First-principles data

r2SCAN+rVV10 predicts that AgNbBr6 (space group R-3, no. 148) has a VB1–VB2 splitting of 0.12 eV.
PBEsol predicts that Ca2In2O5 (space group I-42m) has an effective mass of electrons of 0.31 m₀.
r2SCAN with HSE06 band edges gives Mg vacancy in Li2MgSi (space group P-43m) (site 3c at 0 0.5 0.5, in the growth that favours it most) a formation energy at the VBM for charge state 0 of 0.10 eV, a formation energy at the VBM for charge state -1 of 0.11 eV and a formation energy at the VBM for charge state -2 of 0.13 eV.
r2SCAN+U shifted to the HSE06 gap gives Tl2NiAsF6 (space group P-1, no. 2) a calculated blueshift of the absorption onset from the bandgap of 0.25 eV, an E_onset (direct absorption, α = 10/μm) of 2.25 eV, an optical absorption coefficient for vertical transitions at a wavelength of 589 nm of 0.00 per μm and a theoretical maximum power conversion efficiency of a 0.5 μm thick solar cell from direct absorption of 4.8 %.
r2SCAN+rVV10 with HSE06 band edges gives S on Bi's site in Bi2OS2 (space group P4/nmm) (site 2c at 0.25 0.25 0.63) an unpaired electron number in the q = +1 state of 0.00, an unpaired electron number in the q = 0 state of 1 and an unpaired electron number in the q = -1 state of 0.00.
r2SCAN+rVV10 predicts that CsCaSb (space group P4/nmm, no. 129) has a shear modulus μ of 9.1 GPa, a Young's modulus of 23.6 GPa, a Poisson's ratio ν of 0.30, a mass density of 3.83 g/cm3, a B of 19.8 GPa and a Ranganathan–Ostoja-Starzewski anisotropy index of 1.8.
r2SCAN+rVV10 predicts that the 119Sn nuclear gamma resonance (NGR) spectrum of BaAg2SnSe4 (space group I222, no. 23) has a Sn Mössbauer shift δ (w.r.t. CaSnO3 or SnO2) of 1.59 mm/s, a quadrupole splitting (QS) at the Sn site of 0.08 mm/s, an electric field gradient Vzz at Sn of -0.85 ×10²¹ V/m² and a quadrupole asymmetry parameter for tin of 0.83.
r2SCAN predicts that a titanium aluminide contact to aluminum arsenide (001) has an energy per unit interface area of 0.64 J/m2.
r2SCAN predicts that a randomly mixed alloy of ScGe0.5Ga0.5 (space group Cmcm, no. 63) has a ΔHf of -0.81 eV per atom.
r2SCAN predicts that Ti5Mn4Cu (space group P4/mmm, no. 123) has a ΔHf of -0.09 eV per atom.
r2SCAN predicts that a SrMgAu2Ga2(10-11) slab (space group P-3m1, no. 164) (Mg-terminated, with Au beneath) has a work function φ of 3.58 eV.
r2SCAN gives AgAu2Al2 (space group P4/mbm, no. 127) a NN Au–Al separation of 2.61 Å and a NN Ag–Au separation of 2.87 Å.
r2SCAN+U gives a 9R-BaMnO3(10-11) slab (space group R-3m, no. 166) a VBM depth below vacuum of 4.28 eV.
r2SCAN gives double perovskite La2MgSnO6 a 5p-projected electron count per Sn site in the occupied bands of 0.8, a DOS-weighted average of E − E_VBM over occupied Sn 5p states of -3.38 eV, a 2p-projected electron count per O site in the occupied bands of 5.0 and a DOS-weighted average of E − E_VBM over occupied O 2p states of -1.60 eV.
HSE06 gives GaV2O4 (space group I-4m2) a HSE06-calculated average altermagnetic (AM) splitting of opposite-spin bands of 0.128 eV.
r2SCAN predicts that La2ScAu4Al3 (space group P-4m2, no. 115) has a calculated E_gap of 0.00 eV.
r2SCAN+rVV10 predicts that Ag2ZnP2S6 (space group C2/c) has an intralayer electron effective mass of 0.23 m₀, an electron DOS effective mass of 0.44 m₀, a NC (300 K) of 7.3e+18 cm^-3, a splitting between the lowest and second-lowest conduction bands of 0.00 eV, a hole effective mass of 1.7 m₀ and a mh* (∥ layers) of 1.5 m₀.
r2SCAN gives Zr3WN6 (space group Cmc21, no. 36) (600 K) a lattice contribution to the thermal conductivity along a within one grain of size 100 nm of 3.0 W/(m·K), a b-axis lattice thermal conductivity of a single 100 nm grain of 2.2 W/(m·K) and a lattice contribution to the thermal conductivity along c within one grain of size 100 nm of 3.2 W/(m·K).
r2SCAN+rVV10 predicts that a Sn5PoTe4(001) slab (space group I4/m, no. 87) has a VBM depth below vacuum of 4.36 eV.
PBEsol gives Ti3Mn3O (space group P-31m, no. 162) (superlattice with 2/2 periodicity) a magnetic moment per atom of 1.18 μ_B/atom.
Experiment gives NaBa4Al2B8O18Cl3 (P42nm) a volume of 13.74 Å³/atom (293 K, diffraction). r2SCAN gives NaBa4Al2B8O18Cl3 (space group P42nm, no. 102) an average volume per atom of 13.9 Å^3/atom.
r2SCAN+U predicts that Rb2MnO4 (space group Pnma, no. 62) has a Rb root mean square displacement (1D RMSD) at 0 K of 0.053 Å, a Mn root mean square displacement (1D RMSD) at 0 K of 0.045 Å and an O root mean square displacement (1D RMSD) at 0 K of 0.076 Å.
r2SCAN gives TiCuSi2 (space group I4/mmm) a reflectance at a wavelength of 450 nm of 51 %, a reflectance at a wavelength of 550 nm of 54 %, a reflectance at a wavelength of 633 nm of 57 % and a reflectance at a wavelength of 650 nm of 57 %.
r2SCAN predicts that a tin triphosphide contact to aluminum nitride (000-1) has an energy per unit interface area of 1.64 J/m2.